Simulation summary

With r2SCAN, we obtain for CaMg2SbN [P4/mmm] (at 300 K) a wavenumber below which modes carry 50% of the heat in a polycrystal with 100 nm grains of 112 cm⁻¹ and a wavenumber below which modes carry 90% of the heat in a polycrystal with 100 nm grains of 271 cm⁻¹. Calculations on Pd2AuZn3 [P4/mmm, tetragonal] ((001) biaxial strain, ε = +1%) with HSE06 yield a density of states N(E) averaged over approximately E_F ± 0.2 eV of 0.221 states/eV per atom, a strain energy E_s of 1.414 meV/atom and an average in-plane normal stress (+ tensile, − compressive) of 1.086 GPa. Calculations on ZnGe2F6 [C2/c, monoclinic] with r2SCAN yield a hole effective mass at 9 degrees from the direction perpendicular to the bc plane of 2.3 m₀, a hole mass 9° off the c-axis of 6.8 m₀ and a hole eff. mass (b direction) of 10 m₀. With r2SCAN, we obtain for the Pt2Au (110) surface [I4/mmm, tetragonal] (5.9 Å thick) a specific surface energy of 1.72 J/m2. With r2SCAN+rVV10, we obtain for LaSeCl [Pnma, orthorhombic] (at T = 300 K) a third-order force as a percentage of the second-order force for classical thermal displacements of 16, a percentage contribution of four-phonon processes to the scattering of heat-carrying phonons of 7 and a percent of lattice heat conduction due to interband phonon tunneling of 6. With r2SCAN, we obtain for Ba3Rh2Zn [P21/c, monoclinic] a principal component of the electric field gradient at the zinc site of -10.4 ×10²¹ V/m², an asymmetry parameter of the electric field gradient at Zn of 0.09, an absolute value of eQV_zz/h at the zinc nucleus of 30.6 MHz and a highest nuclear quadrupole resonance frequency of zinc of 9.17 MHz. With r2SCAN with HSE06 band edges, we obtain for O vacancy in YBi(PO4)2 [I-4m2] (site 8i at 0.32 0 0.1, in the growth that favours it most) (remark: further charges may be stable) a defect formation energy E^f for a mid-gap Fermi level of 1.95 eV. Calculations on sodium metathioborate [R-3c, rhombohedral] with r2SCAN+rVV10 yield a density ρ of 2.04 g/cm3 and a cohesive energy of the solid of 4.30 eV atom⁻¹. With LDA, we obtain for the SrIn2Bi (100) surface [Pmmn, orthorhombic] (9.7 Å thick) a density of states N(E) averaged over approximately E_F ± 0.2 eV of 0.358 states/eV per atom. Calculations on In5Ga4Bi2 [C2/m] with r2SCAN yield a principal component of the electric field gradient at the bismuth site of 15.8 ×10²¹ V/m², an asymmetry parameter of the electric field gradient at Bi of 0.19, an absolute value of eQV_zz/h at the bismuth nucleus of 161 MHz and a highest nuclear quadrupole resonance frequency of bismuth of 26.8 MHz. With r2SCAN+D4, we obtain for ScTe2S [Cmcm, orthorhombic] a barrier height for layer gliding of 3.55 meV/Å^2 and a sliding energy barrier (higher value if there are two interlayer gaps) of 3.55 meV/Å^2. With r2SCAN-L, we obtain for Sc5As4Se [I4/m, tetragonal] a density of states N(E) averaged over approximately E_F ± 0.2 eV of 0.231 states/eV per atom. Calculations on Fe3Ir [P63/mmc] (-1.5% biaxial strain in the (0001) plane) with revTPSS yield a density of states N(E) averaged over approximately E_F ± 0.2 eV of 1.200 states/eV per atom. With r2SCAN, we obtain for SrFe6Ge6 [P6/mmm, hexagonal] a total magnetic moment per atom of 0.00 μB per atom. Calculations on Au3Ag [I4/mmm, tetragonal] with MS1 yield a density of states N(E) averaged over approximately E_F ± 0.2 eV of 0.267 states/eV per atom and an average band velocity magnitude at E_F of 12.34 10⁵ m/s. With r2SCAN, we obtain for CsCdScO3 [Cmcm, orthorhombic] a cell volume per atom of 16.4 Å³/atom. With r2SCAN+rVV10, we obtain for monoclinic germanium arsenide a density ρ of 5.19 g/cm3, a decomposition energy (negative if stable) of -12 meV/atom and a cohesive energy of the solid of 3.62 eV atom⁻¹. In experiments on it, the density is 5.37 g/cm³ (SiAs type, directly measured density). With r2SCAN+U+rVV10, we obtain for RbTiSnCl6 [C2, monoclinic] an n-type DOS effective mass of 9.1 m₀, an effective density of states in the conduction band at 300 K of 6.9e+20 cm^-3, an energy separation to the next conduction band of the same spin of 0.01 eV, an E_CBM(opposite spin) − E_CBM of 0.65 eV, a valence-band hole effective mass of 7.6 m₀ and a hole DOS effective mass of 6.0 m₀. Calculations on a disordered solid solution of Cu2Hg0.5Mn0.5SiSe4 [Pmn21, orthorhombic] with r2SCAN yield an alloy mixing energy E_mix of 1.2 meV/atom, an interaction parameter Ω of 0.039 eV per shared site, a net spin magnetic moment per atom of 0.00 μB per atom, a density ρ of 5.62 g/cm3 and an excess volume over the linear Vegard interpolation between end members of 0.0 %. With r2SCAN, we obtain for ZrRu5Ga4 [P4/mmm, tetragonal] a principal component of the electric field gradient at the zirconium site of 0.69 ×10²¹ V/m², an asymmetry parameter of the electric field gradient at Zr of 0.00, an absolute value of eQV_zz/h at the zirconium nucleus of 2.92 MHz and a highest nuclear quadrupole resonance frequency of zirconium of 0.875 MHz. With PBEsol, we obtain for PtNi [R-3m, rhombohedral] (at the lattice parameters of CuNi) a density of states N(E) averaged over approximately E_F ± 0.2 eV of 1.313 states/eV per atom, an average band velocity magnitude at E_F of 3.831 10⁵ m/s, a near-E_F spin polarization of -47.91 % and a largest single-site spin moment (m_max) of 0.604 μB. As measured, unstrained Ni0.5Pt0.5 (alloy, Fm-3m) has an ordered moment of 0.28 μB (for Ni, magnetic diffuse neutron scattering). With r2SCAN, we obtain for Nb4Co2In5 [P2/m, monoclinic] an ω_p of 1.89 eV, an rms Fermi velocity ⟨v_F²⟩^(1/2) of 2.78 ×10⁵ m/s, a ρλ of 45.9 ×10⁻¹⁶ Ω m², a minimum unscreened plasma frequency of 1.75 eV, a largest intraband plasma frequency of 2.12 eV and a figure of merit ρλ along the optimal transport axis of 35.5 ×10⁻¹⁶ Ω m². Calculations on Pu(BH4)2 [R-3m] with r2SCAN yield an rms displacement of Pu along c at 298 K of 0.098 Å, a Pu RMS displacement ⊥ c at 298 K of 0.115 Å, an rms displacement of B along c at 298 K of 0.099 Å, a B RMS displacement ⊥ c at 298 K of 0.118 Å, an rms displacement of H along c at 298 K of 0.176 Å and a H RMS displacement ⊥ c at 298 K of 0.178 Å. Calculations on Tl4Pa3SbO12 [Im-3m] with r2SCAN yield a 6s orbital population per Tl atom (occupied states) of 1.8, a VBM-referenced center of mass of the occupied Tl 6s partial DOS of -3.00 eV, a 6p orbital population per Tl atom (occupied states) of 0.5, a VBM-referenced center of mass of the occupied Tl 6p partial DOS of -2.97 eV, a 6d orbital population per Pa atom (occupied states) of 1.7 and a VBM-referenced center of mass of the occupied Pa 6d partial DOS of -4.20 eV. Calculations on Rb4PuO5 [I4, tetragonal] with HSE06 yield a calculated smallest valence-to-conduction band separation at the same k-point of 3.07 eV. With r2SCAN, we obtain for PdCrSnO6 [P42nm, tetragonal] (at T = 300 K) a wavenumber below which modes carry 50% of the heat in a polycrystal with 100 nm grains of 114 cm⁻¹ and a wavenumber below which modes carry 90% of the heat in a polycrystal with 100 nm grains of 238 cm⁻¹. Calculations on CuAlSnF7 [P1] with r2SCAN+rVV10 yield a formation energy from the elements of -2.85 eV atom⁻¹. With r2SCAN, we obtain for the BaSc2Si3O10 (100) surface [P21/m, monoclinic] (2 O termination above O) a specific surface energy of 1.12 J/m2. Calculations on electrons in La2MgPtO6 [P21/c] with r2SCAN+SOC yield a 600 K Seebeck coefficient when doped to 1e+18 carriers per cubic centimeter of -751 μV K⁻¹, a 600 K Seebeck coefficient when doped to 1e+19 carriers per cubic centimeter of -552 μV K⁻¹, a 600 K Seebeck coefficient when doped to 1e+20 carriers per cubic centimeter of -355 μV K⁻¹ and a 600 K Seebeck coefficient when doped to 1e+21 carriers per cubic centimeter of -165 μV K⁻¹. Calculations on MgIn2HfO6 [R-3] with r2SCAN0 yield a calculated direct band gap of 5.511 eV. With r2SCAN, we obtain for SrRuGa3 [C2/m, monoclinic] a shear modulus μ of 42.7 GPa, an E-modulus of 110 GPa, a transverse contraction ratio of 0.29, a density ρ of 6.54 g/cm3, a bulk modulus (K) of 84.6 GPa and an A_U of 1.3. Calculations on NaBaAlS3 [Pnma, orthorhombic] with r2SCAN yield an RMS atomic displacement (Al, a axis, 298 K) of 0.101 Å, a b-axis RMS displacement of Al at 298 K of 0.104 Å, an rms displacement of Al along c at 298 K of 0.111 Å, an RMS atomic displacement (S, a axis, 298 K) of 0.113 Å, a b-axis RMS displacement of S at 298 K of 0.110 Å and an rms displacement of S along c at 298 K of 0.125 Å.